DFT results

r²SCAN+U run on CrNaO6Ti2 (space group #15) finished: average Na Bader charge = 0.90 e, average Cr Bader charge = 1.89 e, average Ti Bader charge = 2.32 e, average O Bader charge = -1.24 e
r²SCAN run on B4Mn5Y2 (space group #69) finished: interband contribution to ε_2 at 0.5 eV = 33, interband contribution to ε_2 at 0.75 eV = 30, interband contribution to ε_2 at 1 eV = 29, interband contribution to ε_2 at 1.25 eV = 25, interband contribution to ε_2 at 1.5 eV = 20, interband contribution to ε_2 at 2 eV = 17
HSE06 with spin–orbit coupling run on CaMg2Sn2Sr (space group #156) finished: thermoelectric power of the undoped crystal at 300 K = -24 μV/K, thermoelectric power of the undoped crystal at 600 K = -41 μV/K, thermoelectric power of the undoped crystal at 900 K = -50 μV/K
LDA run on galena (PbS), +1% uniaxial strain along [110], other dimensions held (remark: without LO-TO splitting) finished: highest Γ-point phonon frequency = 79 cm⁻¹ [measured: unstrained PbS (Fm-3m): highest zone-centre phonon = 65.04 cm⁻¹ (300 K, zone-centre TO phonon)]